First-principles data

- γ-TeO2: r²SCAN mean refractive index change per unit pressure 36.07 10⁻³ per GPa, maximum stress-optic constant C 23.37 per TPa, highest AO figure of merit for longitudinal acoustic waves 79.92 10⁻¹⁵ s³/kg, maximum Brillouin figure of merit n⁷p²/(ρv) 862.4 10⁻⁹ m² s/kg
- rhombohedral Au3 Bi2 K2 Rb1 (R-3m): r2SCAN+rVV10 mass per unit volume 7.91 g/cm³, E_coh 2.82 eV atom⁻¹
- tetragonal N3 Nb2 (P-4m2): PBEsol with the coupling to phonons Sommerfeld coefficient 4.42 mJ/(mol K²)
- tetragonal Pd12 Te5 (I4/m): r²SCAN volume per atom 18.0 Å3/atom
- orthorhombic Mo3 Ta1 Ti2 (Cmmm), (0 1 0) surface plane, thickness t = 9.2 Å: PBEsol surface formation energy 2.49 J/m^2
- rhombohedral Mg1 O2 Zn1 (R-3m), +1.6% strain along the [1-100] axis, no transverse cell relaxation: PBEsol energy relative to the unstrained structure 1.850 meV atom⁻¹, longitudinal stress in uniaxial tension (+) or compression (−) 4.754 GPa
- hexagonal In2 Se1 Te1 (P6_3mc), 2D sheet, N = 2 layers: r2SCAN+D3(BJ) cleavage energy 0.25 J/m^2
- rhombohedral Cl4 Mn1 Na1 (R-3): PBEsol, on the structure from r2SCAN+U electronic part of the relative permittivity from the PBEsol functional 4.27
- orthorhombic In2 Pt1 Y1 (Cmcm): r2SCAN, from the optical spectrum ω_p,intra 3.93 eV
- tetragonal Ir11 Ta7 Ti2 (P4/mmm): PBE ΔH_f -0.62 eV atom⁻¹
- hcp Sc: PET-OMAD-S (machine-learned potential) volume per atom 23.6 Å3/atom [measured: volume 25.00 Å³/atom (diffraction)]
- Sr2HoBiO6 (P21/c): PBE (remark: 4f levels left out) calculated band gap 2.00 eV